According to r2SCAN, Zr3Mn2Si3 (Cmcm) has a largest on-site spin moment (sphere-integrated) of 3.00 μ_B and an E(best non-AM order) − E(best AM order) of -57 meV per magnetic atom.

According to r2SCAN, CoGaSc₂Se (P4/nmm, No. 129) has a largest on-site spin moment (sphere-integrated) of 1.10 μ_B.

According to r2SCAN, 6H-perovskite Ba₃NaO₉Ru₂ has a largest on-site spin moment (sphere-integrated) of 1.17 μ_B and an E(best non-AM order) − E(best AM order) of -52 meV per magnetic atom.

At the r2SCAN level, Ga₅MnSc₃ (Amm2, No. 38) shows a largest on-site spin moment (sphere-integrated) of 3.46 μ_B.

At the r2SCAN+rVV10 level, Nb₃Se₈W (Cm, No. 8) shows a largest on-site spin moment (sphere-integrated) of 0.50 μ_B.

At the r2SCAN+U+rVV10 level, I₈Mg₃V (R-3m, No. 166) shows a largest on-site spin moment (sphere-integrated) of 2.70 μ_B.

At the r2SCAN+U+rVV10 level, NH₄MnPO₄·H₂O (Pnma, No. 62) shows a largest on-site spin moment (sphere-integrated) of 4.22 μ_B and an E(best non-AM order) − E(best AM order) of 0.0 meV per magnetic atom.

According to r2SCAN, CrPRh (Pnma, No. 62) has a largest on-site spin moment (sphere-integrated) of 3.14 μ_B and an E(best non-AM order) − E(best AM order) of -53 meV per magnetic atom.

According to r2SCAN+rVV10, Cs3Ba2USe6 (C2/m) has a largest on-site spin moment (sphere-integrated) of 1.35 μ_B.

Experiment gives CsI3Mn (P63/mmc) an ordered moment of 3.7 μB (powder, for Mn, neutron diffraction). According to r2SCAN+U+rVV10, CsI₃Mn (P6₃/mmc, No. 194) has a largest on-site spin moment (sphere-integrated) of 4.60 μ_B and an E(best non-AM order) − E(best AM order) of -0.5 meV per magnetic atom.

At the r2SCAN level, CaMnN₄Ti₂ (Cmcm, No. 63) shows a largest on-site spin moment (sphere-integrated) of 2.37 μ_B.

At the r2SCAN level, B₄Fe₄ScY (P4/mmm, No. 123) shows a largest on-site spin moment (sphere-integrated) of 1.85 μ_B and an E(best non-AM order) − E(best AM order) of -328 meV per magnetic atom.

According to r2SCAN+U, Li₆Np₂O₇ (P-1, No. 2) has a largest on-site spin moment (sphere-integrated) of 2.54 μ_B.